α-MoO3, compare: structure by LDA => calculated band gap in LDA 1.52 eV; vs expt.: band gap = 2.8 eV (powder, diffuse reflectance)